First-principles data

At the DFT-r2SCAN level, Tl2B12H12 [Fm-3] shows an E_f of -0.24 eV/atom.

According to DFT-r2SCAN, Ca2PaH8 [Immm] has a main component Vzz of the EFG tensor at Ca of 0.86 ×10²¹ V/m², a (Vxx − Vyy)/Vzz at the Ca site of 0.20, an abs(CQ) for Ca of 0.853 MHz and a max. NQR freq. (Ca) of 0.182 MHz.

At the r2SCAN+rVV10 level, orthorhombic BiInO3(110)/orthorhombic Sr2In2O5(100) shows a minimum distance across the interface d_min of 2.07 Å.

At the DFT-r2SCAN level, Sr2GdBiO6 [P21/c] (at T = 600 K) shows a phonon frequency below which 50% of the heat is carried of 49 cm^-1 and a phonon frequency below which 90% of the heat is carried of 153 cm^-1.

According to DFT-r2SCAN, Ca12Au6Al [Im-3] has an imaginary part of the interband dielectric function at 3 eV of 5.2 and an imaginary part of the interband dielectric function at 5 eV of 3.4.

According to DFT-r2SCAN, ScRuRhGe [F-43m] (remark: metallic, and in good metals electrons carry most of the heat) has a ratio of bulk modulus to shear modulus of 1.98, a speed of sound (longitudinal) of 6.03 km/s, a transverse sound velocity of 3.31 km/s, a vm of 3.69 km/s, a Debye temperature of 450 K and a minimum lattice thermal conductivity κ_min of 1.2 W m⁻¹ K⁻¹.

At the DFT-r2SCAN level, Sr2MgIr4Ge3 [P-4m2] shows a unit-cell parameter a of 4.226 Å and a lattice parameter c of 10.61 Å.

According to r2SCAN+rVV10 with HSE06 band edges, a Cu monovacancy (V_Cu) in CuC3NH4I [P-1] has a (0/-) level relative to the valence band maximum of 0.30 eV and a (0/-) level's depth below the conduction band minimum of 1.73 eV.

At the r2SCAN with HSE06 band edges level, Al on Sn's site in ilmenite-type MgSnO3 [R-3] (in the growth that favours it most) (remark: further charges may be stable) shows an energy of defect formation with the Fermi level at the gap centre of 1.35 eV.

At the r2SCAN+U shifted to the HSE06 gap level, Ni5GeO4(BO3)2 [Pmc21] shows a calculated absorption edge offset above Eg of 1.26 eV, a direct absorption edge (α = 10 μm⁻¹) of 4.06 eV, a linear absorption coefficient (direct transitions, 589 nm) of 0.30 per μm and a theoretical maximum power conversion efficiency of a 0.5 μm thick solar cell from direct absorption of 8.3 %.

Experiment gives VN (Fm-3m) a volume of 8.82 Å³/atom (293 K, diffraction). At the DFT-r2SCAN level, WC-type VN [P-6m2] shows an average volume per atom of 8.5 Å³/atom.

According to DFT-r2SCAN, RhPdAuSn [Pmmm] has an imaginary part of the interband dielectric function at 0.5 eV of 76, an imaginary part of the interband dielectric function at 0.75 eV of 74, an imaginary part of the interband dielectric function at 1 eV of 43, an imaginary part of the interband dielectric function at 1.25 eV of 38, an imaginary part of the interband dielectric function at 1.5 eV of 31 and an imaginary part of the interband dielectric function at 2 eV of 20.

According to DFT-r2SCAN, CaRhSi3 [I4mm] has an imaginary part of the interband dielectric function at 3 eV of 12 and an imaginary part of the interband dielectric function at 5 eV of 7.9.

According to DFT-PBEsol, Ba3STe2 [P-3m1] has an average volume per atom of 38.3 Å³/atom.

According to r2SCAN+rVV10, Li2PuI6 [P-31m] has a minimum lithium–iodine bond distance d_min of 2.98 Å and a minimum plutonium–iodine bond distance d_min of 3.00 Å.

According to DFT-PBEsol, RbTaSe2 [P-6m2] has a lowest optical-branch frequency at the BZ center (negative for an imaginary mode) of 73.45 cm^-1.

At the rVV10 level, GaSnSe3 [P-31m] shows a DOS within ~0.2 eV of EF of 0.107 states/eV per atom, a C11 of 81.43 GPa, a C12 of 39.80 GPa, a C13 of 10.82 GPa, a C33 of 34.97 GPa and a C44 of -0.06 GPa.

According to HSE06+D3(BJ), a Sb-for-Se substitution (Sb_Se) (site 1 of 5) in HfSSe [P1] (1/10 substitution) has a calculated widest band gap in the vicinity of the Fermi level of 0.274 eV and a calculated electronic gap between occupied and empty levels of 0.000 eV.

According to r2SCAN+U, SrFeTeO6 [C2] has a main component Vzz of the EFG tensor at Sr of -4.88 ×10²¹ V/m², a (Vxx − Vyy)/Vzz at the Sr site of 0.31, an abs(CQ) for Sr of 36.0 MHz, a max. NQR freq. (Sr) of 5.95 MHz, a main component Vzz of the EFG tensor at Fe of 1.55 ×10²¹ V/m² and a (Vxx − Vyy)/Vzz at the Fe site of 0.76.

At the DFT-r2SCAN level, Y2Mn12P7 [P-6] shows a calculated bandgap energy of 0.00 eV.

At the a photovoltaic cell's simulation (drift-diffusion from r2SCAN and HSE06, with an input set by hand) level, Mg2Cd3TeS4 [I-4m2] (light: lamp, lifetime: 1, gap: HSE06, bands: semilocal, shift: 0.13) (remark: with an input set by hand) shows a PV cell efficiency (lamp illumination) of 23.2 %, an open-circuit voltage under lamp illumination of 0.81 V, a Jsc/Pin under the lamp of 400 mA/W and a J–V curve fill factor under lamp irradiation of 72 %.

According to r2SCAN+rVV10, Mg6PdBi3 [P21/m] has a plasma energy of 2.27 eV, a Fermi-surface rms average of vF of 5.13 ×10⁵ m/s, a figure of merit ρ0λ of 58.1 ×10⁻¹⁶ Ω m², a minimum plasma frequency of 0.75 eV, an ωp,max of 3.70 eV and a product of resistivity and electron mean free path along the most favourable axis of 24.1 ×10⁻¹⁶ Ω m².

According to DFT-HSE06, KMoO3F [P21/m] has a calculated bandgap energy of 4.77 eV.

According to DD-RSH-CAM, Hf on Ca's site in Ca6HfO8 [Fm-3m] has a (2+/+) level relative to the valence band maximum of 6.45 eV and a (2+/+) level's depth below the conduction band minimum of 1.32 eV.

At the rVV10 level, WOF3 [Cmcm] (biaxial ε∥ = +0.8%, (100) plane) shows a lowest optical-branch frequency at the BZ center (negative for an imaginary mode) of 86.62 cm^-1.

Experiment gives unstrained SnS (Pnma) a volume of 24.19 Å³/atom (diffraction). At the PET-OMat-S (machine-learned potential) level, herzenbergite (SnS) (biaxial ε∥ = +1.2%, (010) plane) shows an average volume per atom of 26.1 Å³/atom.

At the BLYP level, ZrIr [Pm-3m] shows a spin moment of iridium of 0.00 Bohr magnetons.

At the r2SCAN + SOC level, p-type carriers in CsAl(NH2)4 [P4/n] (remark: The holes are so heavy that they may hop rather than move in bands, which the calculation assumes) shows a thermopower S with 1e+18 carriers/cm³ at 600 K of 809 μV/K, a thermopower S with 1e+19 carriers/cm³ at 600 K of 611 μV/K, a thermopower S with 1e+20 carriers/cm³ at 600 K of 412 μV/K and a thermopower S with 1e+21 carriers/cm³ at 600 K of 209 μV/K.

According to DFT-r2SCAN, ZrTi2Pd4Sb4 [Pm] has a main component Vzz of the EFG tensor at Zr of -4.53 ×10²¹ V/m², a (Vxx − Vyy)/Vzz at the Zr site of 0.89, an abs(CQ) for Zr of 19.3 MHz and a max. NQR freq. (Zr) of 5.19 MHz.

As measured, unstrained GaNbO4 (C2) has a volume of 12.59 Å³/atom (diffraction). At the PET-MAD-S 1.6 (machine-learned potential) level, GaNbO4 [C2/m] (biaxial ε∥ = +3%, (010) plane) shows an average volume per atom of 12.9 Å³/atom.

At the DFT-r2SCAN level, Zr3Co2Al5 [P4/mbm] shows a logarithmic volume derivative of the magnetic moment of 14.8 and an inverse volume compressibility of 136 GPa.

According to DFT-r2SCAN, La2Co2Cl [P-6m2] has a bare conduction-electron plasma energy Ep of 2.16 eV, a lowest principal unscreened plasma frequency of 1.12 eV, a lowest plasmon energy ħω_pl of 9.30 eV, an opaque-surface solar absorptance α_sol of 54 %, a luminous transmittance of a 10 nm thick film of 29 % and a hyperbolic window width of 0.00 eV.